PBEsol run on Sr2AgAuBi2 [P-4m2], +2% uniaxial strain along [100] finished: calculated band gap = 0.0 eV
PBEsol run on Al1 Ru2 Sc1 [Fm-3m, no. 225] finished: calculated band gap = 0.0 eV
r2SCAN+rVV10 run on PbSnO3 [C2/m], +0.75% biaxial strain in the (001) plane (remark: doubtful: the k-points may have missed a band edge, or a crossing of bands) finished: calculated band gap = 2.4 eV; vs observed: unstrained PbSnO3 (Fd-3m): band gap = 2.8 eV (powder, UV-vis diffuse reflectance)
r2SCAN+U run on Li2 O4 Sc1 Ti1 [Imm2, no. 44] finished: calculated band gap = 1.0 eV
GW (G0W0 from HSE06) run on ordered Cd0.8Zn0.2S [R3m, no. 160] finished: calculated band gap = 2.7 eV
HSE06 run on F2 H3 K5 [C2/m, no. 12] finished: calculated band gap = 5.0 eV
HSE06 run on C4H12N2O13Si6 [C2/c, no. 15] finished: calculated band gap = 6.8 eV
PBEsol run on Cd2 P4 Sr3 [C2/m, no. 12] finished: calculated band gap = 0.0 eV
G0W0 with spin-orbit coupling run on magnesium silicon arsenide (MgSiAs2) [Pna21, no. 33] finished: calculated band gap = 2.4 eV; vs observed: MgSiAs2 (I-42d): band gap = 1.83 eV
HSE06 run on O3 Pt1 Sr1 [Pnma, no. 62] finished: calculated band gap = 2.9 eV
HSE06 run on Ba3 Ca2 Ge2 N6 [C2/m, no. 12] finished: calculated band gap = 2.9 eV
r²SCAN run on Rh3Zn4 [R-3] finished: calculated band gap = 0.0 eV
HSE06 run on Al1 Bi3 Ga2 [Pmm2, no. 25] finished: calculated band gap = 0.0 eV
HSE06 run on Ge1 O6 Sn1 Ti1 [P-31c, no. 163] finished: calculated band gap = 4.1 eV
HSE06 run on Cu2GeSb2S6 [P-42c] finished: calculated band gap = 1.8 eV
r²SCAN run on Ir2 Nb1 Ta1 Y1 [I-4m2, no. 119] finished: calculated band gap = 0.0 eV